Volume, by material and method

### celestite (SrSO4)
| source | value | notes |
|---|---|---|
| DFT (PBE) | 13.42 Å³/atom | calculated |
| vdW-DF2 | 13.65 Å³/atom | calculated |
| revPBE+D3 | 13.11 Å³/atom | calculated |
| optB88-vdW | 12.91 Å³/atom | calculated |
| r2SCAN meta-GGA | 12.84 Å³/atom | calculated |
| vdW-DF-cx | 12.76 Å³/atom | calculated |
| DFT (PBEsol) | 12.71 Å³/atom | calculated |
| HSE06 hybrid DFT | 13.05 Å³/atom | calculated |
| experiment | 12.83 Å³/atom | diffraction |

### BaH2Te2O8 (P21/c)
| source | value | notes |
|---|---|---|
| r2SCAN meta-GGA | 13.08 Å³/atom | calculated |
| experiment | 12.87 Å³/atom | 295 K, diffraction |

### NdMgPt (P-62m)
| source | value | notes |
|---|---|---|
| r2SCAN meta-GGA | 22.54 Å³/atom | calculated |
| experiment | 22.20 Å³/atom | diffraction |

### C6H6BNO4 (P21/c)
| source | value | notes |
|---|---|---|
| r2SCAN+rVV10 | 9.61 Å³/atom | calculated |
| experiment | 10.21 Å³/atom | 150 K, diffraction |

### C4H4O3N2 (P-1)
| source | value | notes |
|---|---|---|
| r2SCAN+rVV10 | 8.62 Å³/atom | calculated |
| rVV10 | 8.895 Å³/atom | calculated |
| CHGNet 0.3.0+D3(BJ) (machine-learned potential) | 8.653 Å³/atom | calculated |
| HSE06+D3 | 8.925 Å³/atom | calculated |
| r2SCAN+D3(BJ) | 8.753 Å³/atom | calculated |
| r2SCAN+D4 | 8.805 Å³/atom | calculated |
| experiment | 9.08 Å³/atom | 150 K, diffraction |

### C5H5ClCuN3O2 (P21/c)
| source | value | notes |
|---|---|---|
| r2SCAN+rVV10 | 10.63 Å³/atom | calculated |
| experiment | 11.16 Å³/atom | 100 K, diffraction |

### LiPt7 (Fm-3m)
| source | value | notes |
|---|---|---|
| PET-OMat-S (machine-learned potential) | 15.11 Å³/atom | calculated |
| DFT-LDA | 14.27 Å³/atom | calculated |
| MACE-MPA-0 (machine-learned potential) | 15.1 Å³/atom | calculated |
| GFN1-xTB (tight binding) | 15.63 Å³/atom | calculated |
| DFT (PBEsol) | 14.55 Å³/atom | calculated |
| AM05 | 14.44 Å³/atom | calculated |
| DFT (PBE) | 15.13 Å³/atom | calculated |
| r2SCAN meta-GGA | 14.8 Å³/atom | calculated |
| experiment | 14.41 Å³/atom | diffraction |

### C6H10Cl4N4Pt (P-1)
| source | value | notes |
|---|---|---|
| r2SCAN+D3(BJ) | 12.29 Å³/atom | calculated |
| r2SCAN+D3(BJ)-ATM | 12.42 Å³/atom | calculated |
| r2SCAN+rVV10 | 12.15 Å³/atom | calculated |
| HSE06+D3 | 12.78 Å³/atom | calculated |
| rVV10 | 12.41 Å³/atom | calculated |
| PET-OMat-S+D3(BJ) (machine-learned potential) | 12.4 Å³/atom | calculated |
| experiment | 12.15 Å³/atom | 293 K, diffraction |

### RbGd(SO4)2·H2O (P21/c)
| source | value | notes |
|---|---|---|
| r2SCAN meta-GGA | 13.05 Å³/atom | calculated |
| experiment | 13.02 Å³/atom | diffraction |

### olivine-type LiMgPO4
| source | value | notes |
|---|---|---|
| r2SCAN meta-GGA | 9.96 Å³/atom | calculated |
| PBE0 | 10 Å³/atom | calculated |
| HSE06 hybrid DFT | 10.01 Å³/atom | calculated |
| r2SCAN+rVV10 | 9.85 Å³/atom | calculated |
| DFT (PBEsol) | 9.986 Å³/atom | calculated |
| r2SCANh | 9.89 Å³/atom | calculated |
| DFT (PBE) | 10.36 Å³/atom | calculated |
| PET-OMat-S (machine-learned potential) | 10.32 Å³/atom | calculated |
| experiment | 10.05 Å³/atom | diffraction |

### Cu(NH3)2(C2N3)2 (P21/c)
| source | value | notes |
|---|---|---|
| r2SCAN+rVV10 | 10.78 Å³/atom | calculated |
| rev-vdW-DF2 | 11.19 Å³/atom | calculated |
| experiment | 11.93 Å³/atom | 298 K, diffraction |

### Cr2N (P-31m)
| source | value | notes |
|---|---|---|
| DFT-LDA | 9.12 Å³/atom | calculated |
| r2SCAN+D3 | 10.12 Å³/atom | calculated |
| PBE0 | 10.98 Å³/atom | calculated |
| BLYP | 10.27 Å³/atom | calculated |
| PBE+D3 | 9.46 Å³/atom | calculated |
| HSE06 hybrid DFT | 11.07 Å³/atom | calculated |
| r2SCAN meta-GGA | 10.29 Å³/atom | calculated |
| DFT (PBE) | 9.78 Å³/atom | calculated |
| experiment | 9.97 Å³/atom | diffraction |

### NaFeZr2F11 (C2/m)
| source | value | notes |
|---|---|---|
| r2SCAN+U | 14.45 Å³/atom | calculated |
| DFT (PBE) | 14.95 Å³/atom | calculated |
| r2SCAN meta-GGA | 14.38 Å³/atom | calculated |
| experiment | 14.17 Å³/atom | 293 K, diffraction |

### Sr2BN2Cl (Pnma)
| source | value | notes |
|---|---|---|
| r2SCAN meta-GGA | 19.95 Å³/atom | calculated |
| r2SCAN+rVV10 | 19.67 Å³/atom | calculated |
| experiment | 19.73 Å³/atom | diffraction |

### ZrCl4 (P2/c)
| source | value | notes |
|---|---|---|
| HSE06 hybrid DFT | 35.12 Å³/atom | calculated |
| r2SCANh | 29.58 Å³/atom | calculated |
| MS2 | 30.99 Å³/atom | calculated |
| DFT (PBE) | 35.7 Å³/atom | calculated |
| r2SCAN meta-GGA | 29.46 Å³/atom | calculated |
| PBE0 | 35.1 Å³/atom | calculated |
| rVV10 | 27.18 Å³/atom | calculated |
| DFT-LDA | 24.71 Å³/atom | calculated |
| experiment | 27.82 Å³/atom | diffraction |

### beta-UO2(SO4)
| source | value | notes |
|---|---|---|
| r2SCAN meta-GGA | 15.53 Å³/atom | calculated |
| experiment | 15.08 Å³/atom | diffraction |